Simulation summary

crystal & space group & theory & remark & bulk modulus K [GPa] & measured \\
\hline
rhombohedral AlCr$_3$Nb$_2$ & R$\bar{3}$m & r2SCAN & - & 214 & - \\
orthorhombic TiPSe & Immm & r2SCAN & - & 118 & - \\
rhombohedral Pb$_2$FeKO$_6$ & R3 & PBEsol & not the ground state & 79 & - \\
monoclinic Co$_6$Hf$_4$InMg$_3$ & Pm & PET-OMat-S (machine-learned potential) & - & 111 & - \\
rhombohedral SeF$_6$ & R$\bar{3}$ & r²SCAN+rVV10 & - & 13 & - \\
karrooite (Ti$_2$MgO$_5$) & - & r2SCAN & - & 178 & bulk modulus = 158 GPa (karrooite (pseudobrookite type), disordered cations, K' fixed at 4, high-pressure X-ray diffraction) \\
hexagonal NbInCN & P$\bar{6}$m2 & PET-MAD-S 1.6 (machine-learned potential) & - & 230 & - \\
cubic NiRuHfSc & F$\bar{4}$3m & MACE-MPA-0 (machine-learned potential) & - & 152 & - \\
orthorhombic Ga$_2$Pt$_2$Ca$_3$ & Pbcm & r2SCAN & - & 68 & - \\
tetragonal MgAg$_2$GeTe$_4$ & I$\bar{4}$2m & r²SCAN+rVV10 & - & 45 & - \\
AgCd2AlTe4 & I-4 & r2SCAN & - & 44 & - \\
tetragonal Tl$_6$SBr$_4$ & P4/mnc & r²SCAN+rVV10 & - & 20 & - \\
cubic Laves phase Fe$_2$Hf & - & r2SCAN & - & 154 & - \\
BeAl2O4 & Pnma & AM05 & - & 222 & bulk modulus = 242 GPa (chrysoberyl, single crystal, isothermal, pressure derivative assumed 4, static compression) \\
rhombohedral AlCa$_3$GeTe$_2$ & R3m & r²SCAN+rVV10 & - & 47 & - \\
orthorhombic YSbTe & Pnma & r²SCAN+rVV10 & - & 65 & - \\
Zr2N & P42/mnm & r2SCAN & - & 184 & - \\
rhombohedral CsNO$_3$ & R3m & r²SCAN+rVV10 & - & 20 & CsNO3 (P31): bulk modulus = 19.2 GPa \\
Ba4PdAg2 & C2/m & r2SCAN & - & 18 & - \\
tetragonal ScSbO$_4$ & P$\bar{4}$2$_1$m & r²SCAN+rVV10 & - & 203 & - \\
hexagonal RhTi$_6$P$_2$ & P$\bar{6}$2m & r2SCAN & - & 159 & - \\
ZnMn3Cr8S16 & R3m & r2SCAN & - & 90 & - \\
orthorhombic BaGe$_2$O$_5$ & Cmce & PBEsol & - & 108 & - \\
tetragonal Pd$_6$TiY & P4/mmm & r2SCAN & - & 162 & - \\
tetragonal Pd$_2$Si & I4/mmm & r2SCAN & - & 176 & - \\
orthorhombic LiGe$_2$N$_3$ & Cmc2$_1$ & r²SCAN+rVV10 & - & 138 & - \\
rhombohedral Co$_3$Ni$_3$Te$_8$ & R$\bar{3}$m & r2SCAN & - & 89 & - \\
tetragonal IrNi$_2$MgB & P4/mmm & r2SCAN & - & 189 & - \\
TiRhCuAl & F-43m & MACE-MPA-0 (machine-learned potential) & - & 166 & - \\
orthorhombic Pb$_2$Pd$_3$As & Cmc2$_1$ & r2SCAN & - & 98 & - \\
ThNiCu & Pmma & r2SCAN & - & 108 & - \\
orthorhombic RuB & Immm & r2SCAN & - & 306 & RuB (P-6m2): bulk modulus = 261 GPa (powder) \\